Computed values

## Pt2In2O7 [Fd-3m]
DFT (r2SCAN) results
highest phonon frequency: 759 cm-1
mean phonon frequency: 388 cm-1
Debye temperature of the mean phonon frequency: 744 K
widest phonon gap: 76 cm-1
zero point energy: 72.2 meV/atom
isochoric specific heat at 298 K: 0.275 J/(g K)

## gadolinium copper oxide (GdCuO2) [R-3m, No. 166]
DFT (r2SCAN) results
highest phonon frequency: 726 cm-1
highest longitudinal phonon frequency at gamma: 696 cm-1
mean phonon frequency: 284 cm-1
Debye temperature of the mean phonon frequency: 545 K
widest phonon gap: 145 cm-1
zero point energy: 52.8 meV/atom

## MgAsS3 [C2/m, No. 12]
r²SCAN+rVV10 results
highest phonon frequency: 459 cm-1
highest longitudinal phonon frequency at gamma: 452 cm-1
mean phonon frequency: 233 cm-1
Debye temperature of the mean phonon frequency: 448 K
widest phonon gap: 38 cm-1
zero point energy: 43.4 meV/atom

## aluminum titanium oxide (AlTiO3) [P1, No. 1]
r²SCAN+U results
highest phonon frequency: 793 cm-1
highest longitudinal phonon frequency at gamma: 793 cm-1
mean phonon frequency: 431 cm-1
Debye temperature of the mean phonon frequency: 827 K
widest phonon gap: 0 cm-1
zero point energy: 80.2 meV/atom

## ScNbSi2O8 [I-4m2, No. 119]
DFT (r2SCAN) results
highest phonon frequency: 1123 cm-1
highest longitudinal phonon frequency at gamma: 1116 cm-1
mean phonon frequency: 485 cm-1
Debye temperature of the mean phonon frequency: 930 K
widest phonon gap: 182 cm-1
zero point energy: 90.2 meV/atom

## wurtzite CdSe
r²SCAN+rVV10 results
highest phonon frequency: 207 cm-1
highest longitudinal phonon frequency at gamma: 207 cm-1
mean phonon frequency: 124 cm-1
Debye temperature of the mean phonon frequency: 237 K
widest phonon gap: 32 cm-1
zero point energy: 23.0 meV/atom
measured: zone-centre LO phonon 207.1 cm⁻¹ (wurtzite, single crystal, 300 K, 785 nm excitation, Raman scattering), Debye temperature 182 K

## cesium iodide (CsI3) [Pnma, No. 62]
r²SCAN+rVV10 results
highest phonon frequency: 163 cm-1
highest longitudinal phonon frequency at gamma: 163 cm-1
mean phonon frequency: 64 cm-1
Debye temperature of the mean phonon frequency: 123 K
widest phonon gap: 27 cm-1
zero point energy: 11.9 meV/atom